Computed values

Formula & Space group & measured & Method & Result \\
\hline
HfZrNi4Al2 & P-6m2 & - & r2SCAN & calculated band gap including spin-orbit coupling 0.00 eV \\
HgTe & P3_221, trigonal & HgTe (F-43m): volume = 33.70 Å³/atom (diffraction) & PBEsol & average volume per atom 29.8 Å^3/atom \\